DFT results

## monoclinic BiCd$_{3}$I$_{3}$ [#6]
LDA results
volume: 38.4 Å³ per atom

## orthorhombic Ta$_{2}$CaO$_{4}$ [#57]
r2SCAN results
volume: 12.5 Å³ per atom

## monoclinic Se$_{2}$Br [#12]
r2SCAN+rVV10 results
volume: 27.8 Å³ per atom

## trigonal AlIn$_{2}$As$_{3}$ [#164]
r2SCAN results
volume: 21.4 Å³ per atom

## rhombohedral InAu$_{3}$Sc$_{4}$ [#166], -2% biaxial strain in the (10-10) plane
r2SCAN results
volume: 19.7 Å³ per atom

## Ca5Pd6P6 [Pmma]
r2SCAN results
volume: 18.8 Å³ per atom

## Cd3BiClI2 [Pm]
B1WC results
volume: 38.0 Å³ per atom

## orthorhombic NiCoY$_{6}$ [#26]
r2SCAN results
volume: 26.4 Å³ per atom

## V12MoRu3 [P4/mmm]
r2SCAN results
volume: 13.3 Å³ per atom

## tetragonal RhRu$_{2}$HfB [#123]
r2SCAN results
volume: 13.7 Å³ per atom

## monoclinic Ga$_{5}$MgPt$_{4}$ [#8]
r2SCAN results
volume: 16.5 Å³ per atom

## monoclinic InPt$_{2}$Ca$_{2}$ [#15], +1% biaxial strain in the (100) plane
r2SCAN results
volume: 22.9 Å³ per atom

## orthorhombic Sr$_{4}$V$_{2}$O$_{21}$Se$_{6}$ [#43]
vdW-DF3-opt2 results
volume: 14.7 Å³ per atom
experimental value: volume 14.90 Å³/atom (296 K, diffraction)

## tetragonal SnSi$_{4}$CGe$_{4}$ [#119]
MACE-MPA-0 (machine-learned potential) results
volume: 20.3 Å³ per atom

## Y2Pd2Si3 [Cmcm]
r2SCAN results
volume: 18.0 Å³ per atom

## monoclinic Ti$_{5}$SbSe$_{3}$ [#8]
r2SCAN+D3 results
volume: 18.7 Å³ per atom

## tetragonal InAgY$_{4}$ [#123]
PBEsol results
volume: 26.9 Å³ per atom

## monoclinic HgMnF$_{2}$ [#12], +1% biaxial strain in the (001) plane
PBEsol results
volume: 18.8 Å³ per atom

## orthorhombic Hf$_{3}$CSb [#63]
r2SCAN results
volume: 17.9 Å³ per atom

## orthorhombic NiMo$_{3}$ [#65]
r2SCAN+rVV10 results
volume: 14.2 Å³ per atom

## SrMg4ZnIn2 [R-3m]
r2SCAN results
volume: 24.5 Å³ per atom

## tetragonal MnCsP [#129]
r2SCAN+rVV10 results
volume: 26.3 Å³ per atom
experimental value: volume 26.67 Å³/atom (diffraction)

## (Gd$_{x}$Ho$_{1-x}$)$_{2}$Ti$_{2}$O$_{7}$ (x = 0.25) [#227], configurationally random alloy
r2SCAN results
volume: 11.7 Å³ per atom

## hexagonal NiCrP [#189]
HSE06 results
volume: 12.1 Å³ per atom